Compound, Symmetry, Case, Method, Remark, Result, experiment
Ni2Rh9Pt, "P4/mmm, #123", -, r2SCAN with spin–orbit coupling, -, m_L(Ni) with spins along the c direction 0.048 μB; Ni orbital moment for magnetization along [110] 0.047 μB, -
CaHfN2, "R-3m, #166", -, r²SCAN, -, shear modulus 141 GPa; modulus of elasticity in tension 337 GPa, -
CaAu4In2Al, "R-3m, #166", -, r²SCAN, -, ΔH_f -0.4 eV/atom, -
Cd2TeSe, "Pmc2_1, #26", -, r2SCAN+rVV10, -, shear modulus 13 GPa; modulus of elasticity in tension 37 GPa, -
Li2BaS2, "I4/mmm, #139", temperature: 300, "Boltzmann equation in PET-MAD, on a structure that the potential relaxed and DFT didn't", -, "MLIP-BTE ⟨κ_lat⟩ at 300 K 4.37 W/m·K; lattice contribution to the thermal conductivity at 300 K, maximum over all directions (Boltzmann transport, machine-learnt potential) 4.87 W/m·K; smallest eigenvalue of κ_lat (ML potential, phonon BTE, T = 300 K) 3.37 W/m·K; ratio of maximum to minimum directional lattice thermal conductivity at 300 K from the Boltzmann transport equation with a machine learning interatomic potential 1.44; average isotopically pure lattice thermal conductivity at 300 K (BTE, machine-learning potential) 4.53 W/m·K; average phonon broadening relative to mode frequency at 300 K from the BTE with a machine-learning force field 2.43 %", -
Li3YBi2, "P-3m1, #164", -, HSE06 with spin–orbit coupling, -, intrinsic electrical conductivity divided by the relaxation time at 300 K 25 ×10¹⁸ per Ω m s; intrinsic electrical conductivity divided by the relaxation time at 600 K 28 ×10¹⁸ per Ω m s; intrinsic electrical conductivity divided by the relaxation time at 900 K 32 ×10¹⁸ per Ω m s, -
La2Rh3Ir, R-3m, "(01-12) surface, ending in half a plane of Rh over La", r²SCAN, -, electron work function 3.3 eV, -
shandite Rh3Sn2S2, R-3m, -, r2SCAN+rVV10, -, ρ 8.25 g/cc; energy above the convex hull of competing phases 13 meV atom⁻¹; cohesive energy E_c 4.94 eV/atom; electronic DOS g(E_F) 0.54 per eV per atom, "density = 8.243 g/cm³ (trigonal, X-ray density)"
PdGe2O6, "P4_2/mnm, #136", -, HSE, -, calculated E_g^dir 2.82 eV; calculated band gap with SOC 2.82 eV; ρ 6.66 g/cc; energy above the convex hull of competing phases 41 meV atom⁻¹, -
ludwigite-type MgFe2O2(BO3), -, -, HSE, -, largest sphere-integrated Fe moment magnitude 4.00 μB, -
BaSi2P2, P42mc, at 600 K, r²SCAN, -, median mean free path (MFP) of heat-conducting phonons 44 nm; thermal-conductivity-weighted median phonon group velocity 3.0 km/s; median lifetime of heat-carrying phonons 15 ps, -
Tl2ZnGeS4, I-42m, -, r2SCAN+rVV10, -, cell volume per atom 23 Å³/atom, -
FeSb2O6, "P4_2/mnm, #136", -, r²SCAN, -, D(E) averaged from about 0.4 eV below to about 0.4 eV above E_F 0.148 states/eV per atom; near-E_F spin polarization -81.45 %; largest atomic spin magnetic moment 3.759 μB, -
CoNiBe6, Fm-3m, -, r²SCAN, -, site magnetic moment (max.) 1.00 μB; net magnetization 0.15 T; abs((N_↑ − N_↓)/(N_↑ + N_↓)) at E_F 20 %; FM stabilisation energy against the most favourable competing order 18 meV per magnetic atom, -
Sc2N, "P6_3mc, #186", -, PET-OMat-S (machine-learned potential), -, single-crystal elastic constant C44 20.24 GPa; Voigt-Reuss-Hill Poisson ratio ν_VRH 0.286; v_L (polycrystal) 6.557 km/s; S-wave velocity of the polycrystalline material 3.591 km/s; Debye temperature from elastic wave velocities 471.0 K, -
C6H3F3, C2/c, at 4.5 GPa, rVV10, -, cell volume per atom 9 Å³/atom, "C6H3F3 (C2/c) at ambient pressure: volume = 11.65 Å³/atom (233 K, diffraction)"
NaHClBr, "Cm, #8", "+1.5% (100) biaxial strain, out-of-plane dimension fixed", GGA-PBEsol, -, lowest Γ-point phonon frequency excluding acoustic modes (imaginary reported as negative) 68.13 cm-1; average high-frequency dielectric constant 2.539; long-wavelength index of refraction (isotropic average) 1.593, -
Ga2SbP, I-42d, Ga vacancy, HSE, -, (+/-) thermodynamic transition level above the valence band edge 0.51 eV; (+/-) thermodynamic transition level below the conduction band edge 1.09 eV, -
Ba2AlSbTe5, Cmc21, -, r2SCAN with spin–orbit coupling, -, magnitude of the valence-band spin splitting 35 meV; spin-orbit-induced spin splitting in the conduction band 6 meV; conduction-band spin-splitting coefficient α 0.41 eV Å, -
ferroelectric orthorhombic ZrO2 (110) on Sr3BiN (110), -, -, r2SCAN+rVV10 with HSE06 band edges, -, valence band offset (ZrO2 relative to Sr3BiN) -4.81 eV; conduction band offset (ZrO2 relative to Sr3BiN) -0.03 eV, -
BaNiO2, "Cmcm, #63", nickel interstitial (Ni_i), HSE, -, (+/0) thermodynamic transition level above the valence band edge 1.51 eV; (+/0) thermodynamic transition level below the conduction band edge 1.17 eV; (0/3-) thermodynamic transition level above the valence band edge 1.65 eV; (0/3-) thermodynamic transition level below the conduction band edge 1.03 eV, -
Rb2AgAs3Se6, P21/c, "Ag vacancy, in the growth that favours it most", r2SCAN+rVV10 with HSE06 band edges, further charges may be stable, defect formation energy E^f for a mid-gap Fermi level 0.12 eV, -
KVCl4, "I4_1/amd, #141", -, r2SCAN+U+rVV10, -, ΔH_f -1.7 eV/atom, -
NiPt3Ge4Te4, "R3, #146", -, r2SCAN+rVV10, -, ΔH_f -0.4 eV/atom, -
Ni2CuZn8, "C2/m, #12", -, r²SCAN, -, DOS at the Fermi level 0.31 per eV per atom, -
monoclinic MoO2 (010) contact on In2Ge2O7 (110), -, -, r2SCAN+rVV10 with HSE06 band edges, this method failed a lab check: a barrier's change between two metals on one substrate, Schottky barrier to the conduction band 0.07 eV; Schottky barrier to the valence band 3.80 eV, -
Li2Nb2SeS3, P3m1, at 600 K, r²SCAN, -, phonon frequency at which cumulative κ_lat reaches 50% of the total 121 cm-1; phonon frequency at which cumulative κ_lat reaches 90% of the total 165 cm-1, -
YCuO3, P63cm, -, r2SCAN+U, -, net spin moment 0.0 μB per atom, -
Ti2Pd2InBi, "I-42d, #122", -, r2SCAN shifted to the HSE06 gap with spin–orbit coupling, -, calculated absorption threshold measured from the band-gap energy 0.33 eV; direct-transition absorption onset at α = 10 × 10⁴ cm⁻¹ 1.27 eV; 589 nm absorption coefficient due to k-conserving transitions 72 per μm; photovoltaic efficiency limit of a 0.5 μm film from direct optical transitions 16.2 %, -
LaCeSbO2, "I4mm, #107", -, r²SCAN, -, calculated band gap E_g 0.0 eV, -
YInTeO6, "P312, #149", -, r²SCAN, signs depend on the cell's orientation, e14 component of the piezoelectric stress tensor -0.12 C/m2; e22 component of the piezoelectric stress tensor 0.23 C/m2, -
iridium diphosphide, "P2_1/c, #14", calculated at 600 K, r²SCAN, -, phonon frequency at which cumulative κ_lat reaches 50% of the total 83 cm-1; phonon frequency at which cumulative κ_lat reaches 90% of the total 138 cm-1, -